| Compound | Symmetry | System | Functional | Remark | Result | experiment |
|---|---|---|---|---|---|---|
| rock-salt silver(I) iodide | - | - | r2SCAN+rVV10 | - | volume 27.9 Å³ per atom | AgI (P6mm): volume = 34.45 Å³/atom (diffraction) |
| rock-salt hafnium monocarbide | - | under 12 GPa | DFT-PBEsol | - | lattice constant a 4.539 Å; density 13.53 g/cm³; mean distance to the nearest neighbour 2.270 Å; shortest distance from C to its first shell of neighbours 2.270 Å; longest distance from C to its first shell of neighbours 2.270 Å; change in volume -4.223 % | HfC (fcc, Fm-3m) at ambient pressure: a = 4.63 Å (pyrolytic deposit); HfC (rocksalt, Fm-3m) at ambient pressure: density = 12.3 g/cm³ (298 K) |
| Na₆MgCH₄I₈ | #216 | - | DD-r2SCANH with spin-orbit coupling | - | excess of the least direct gap over the band gap by DD-r2SCANH 0.00 eV | - |
| LiPb₂ | #141 | - | DFT-r2SCAN | - | share of sunlight that a flat surface absorbs 22 %; plasmonic quality −ε1/ε2 at 300 nm 1.25; reflectance at 300 nm 63 %; transmittance of daylight through a film 10 nm thick 20 % | - |
| GdPdPt2 | P4/mmm | - | DFT-r2SCAN | - | theoretical band gap 0.00 eV | - |
| SnGeS2 | Pmc21 | sheet, 4 layers | rev-vdW-DF2 | - | cleavage energy 0.58 J/m² | - |
| Si₅C₃ | #215 | - | DFT-PBE | without LO-TO splitting | highest zone-center phonon frequency 647 cm⁻¹ | - |
| CsCl-type PdCu | - | (001) biaxial strain, ε = +1.2% | DFT-PBE | - | volume 13.8 Å³ per atom | unstrained PdCu (Pm-3m): volume = 13.34 Å³/atom (diffraction) |
| rubidium lead triiodide | #62 | - | DFT-PBE | - | formation energy -1.02 eV per atom | - |
| Li₂CeF₆ | #162 | - | DFT-r2SCAN | - | net magnetic moment 0.00 μB per atom | - |
| Sc₂OsAg₂ | #139 | - | DFT-PBEsol | - | net magnetic moment 0.00 μB per atom | - |
| La₂PSe | #166 | - | r2SCAN+rVV10 | - | volume 27.9 Å³ per atom | - |
| K₂Hg₃Se₄ | #60 | - | r2SCAN+rVV10 | - | density 6.34 g/cm³; energy above competing phases -29 meV/atom; cohesive energy 2.36 eV/atom | density = 6.42 g/cm³ (orthorhombic, 153 K, X-ray density, X-ray diffraction) |
| LiGa | Fd-3m | -3% biaxial strain in the (001) plane, other dimensions held | DFT-PBEsol | - | lowest optical phonon at the zone centre (negative if imaginary) 188.6 cm⁻¹ | - |
| silver tantalate | #127 | - | DFT-HSE06 | - | net magnetic moment 0.00 μB per atom | - |
| WOI₃ | #71 | - | DFT-r2SCAN | - | electronic permittivity 8.83; lowest optical vibration 23 cm⁻¹; highest vibration at Γ, with the longitudinal shift 645 cm⁻¹; largest principal refractive index 3.65; largest principal Born charge of W 11.37 e | - |
| TiTaCN | #123 | - | DFT-PBEsol | - | formation energy -1.26 eV per atom | - |
| La₂Ru₂Ge(112) surface | #71 | - | DFT-r2SCAN | - | surface energy 0.76 J/m² | - |
| K₂TlBi | #194 | - | DFT-PBE | - | net magnetic moment 0.00 μB per atom | - |
| Zr₂Ti₂Cu₃ | #191 | - | DFT-PBE | - | net magnetic moment 0.00 μB per atom | - |
| BaB₂S₄ | #97 | - | r2SCAN+rVV10 | - | net magnetic moment 0.00 μB per atom | - |
| cubic boron monoarsenide | - | - | DFT-PBE | - | volume 14.3 Å³ per atom | volume = 13.63 Å³/atom (diffraction) |
| LaSbTe | #129 | - | r2SCAN+rVV10 | - | volume 31.2 Å³ per atom | - |
| Cs3LiPb4 | Cmcm | - | DFT-PBE | - | formation energy -0.20 eV per atom | - |